Computed values

Measurements on unstrained ZnS (P63mc) find a bulk modulus of 80 GPa (energy-dispersive x-ray diffraction in a diamond anvil cell). PBEsol predicts that wurtzite zinc sulphide in No. 186 (+1% biaxial strain in the (0001) plane) has a bulk modulus of 75 GPa.
r²SCAN+U gives chromium ferrite (Fe₂CrO₄) in No. 74 a density of 5.02 g/cm³ and an energy above competing phases of 12 meV/atom.